Computed values

revPBE predicts that C54 TiSi₂ (Fddd) has a shear modulus of a randomly oriented polycrystal of 109 GPa, a polycrystalline elastic modulus E of 258 GPa, a Poisson's ratio (polycrystalline average) of 0.186, an elastic modulus C11 of 301 GPa, an elastic modulus C12 of 25.7 GPa and an elastic modulus C13 of 81.2 GPa. As measured, it has a shear modulus of 115 GPa, a Young's modulus of 264 GPa (293 K) and a Poisson's ratio of 0.188 (single crystal, Hill average of Nakamura's measured elastic constants).
HSE06 gives cubic platinum arsenide PtAs₂ (Pa3̄) a shear modulus of a randomly oriented polycrystal of 104 GPa, a polycrystalline elastic modulus E of 257 GPa, a Poisson's ratio (polycrystalline average) of 0.233, an elastic modulus C11 of 350 GPa, an elastic modulus C12 of 65.9 GPa and an elastic modulus C13 of 65.9 GPa.
r²SCAN+D4 predicts that pyrite-type RuO₂ has a shear modulus of a randomly oriented polycrystal of 162 GPa, a polycrystalline elastic modulus E of 404 GPa, a Poisson's ratio (polycrystalline average) of 0.248, an elastic modulus C11 of 454 GPa, an elastic modulus C12 of 174 GPa and an elastic modulus C13 of 174 GPa.
r²SCAN+rVV10 gives orthorhombic intermetallic YCu₂ (Imma) a shear modulus of a randomly oriented polycrystal of 19.2 GPa, a polycrystalline elastic modulus E of 54.0 GPa, a Poisson's ratio (polycrystalline average) of 0.402, an elastic modulus C11 of 141 GPa, an elastic modulus C12 of 67.8 GPa and an elastic modulus C13 of 98.8 GPa.
r²SCAN predicts that Ni3Sn4 (C2/m) has a shear modulus of a randomly oriented polycrystal of 55.2 GPa, a polycrystalline elastic modulus E of 142 GPa, an elastic modulus C12 of 71.2 GPa, an elastic modulus C13 of 70.8 GPa, an elastic modulus C33 of 185 GPa and an elastic modulus C44 of 68.0 GPa. In experiments on Ni3Sn4 (C2/m), the shear modulus is 50 GPa (293 K, from Young's modulus and Poisson's ratio measured in compression) and the Young's modulus is 133.3 GPa (298 K).
r²SCAN0 predicts that PrRu4P12 (Im-3) has a shear modulus of a randomly oriented polycrystal of 121 GPa, a polycrystalline elastic modulus E of 300 GPa, a Poisson's ratio (polycrystalline average) of 0.239, an elastic modulus C11 of 346 GPa, an elastic modulus C12 of 115 GPa and an elastic modulus C13 of 115 GPa.
MS2 predicts that monoclinic niobium selenide NbSe₃ (P2₁/m) has a shear modulus of a randomly oriented polycrystal of 18.9 GPa, a polycrystalline elastic modulus E of 46.2 GPa, a Poisson's ratio (polycrystalline average) of 0.222, an elastic modulus C11 of 23.4 GPa, an elastic modulus C12 of 7.9 GPa and an elastic modulus C13 of 14.3 GPa. In the lab, it shows a Young's modulus of 250 GPa (298 K, along chain axis, vibrating reed).
LDA predicts that rock-salt LiF has a shear modulus of a randomly oriented polycrystal of 62.3 GPa, a polycrystalline elastic modulus E of 151 GPa, a Poisson's ratio (polycrystalline average) of 0.211, an elastic modulus C11 of 159 GPa, an elastic modulus C12 of 51.0 GPa and an elastic modulus C13 of 51.0 GPa. In experiments on it, the shear modulus is 48.5 GPa, the Young's modulus is 91 GPa, the Poisson's ratio is 0.225, the C11 is 119 GPa (single crystal, 298 K) and the C12 is 42 GPa (300 K).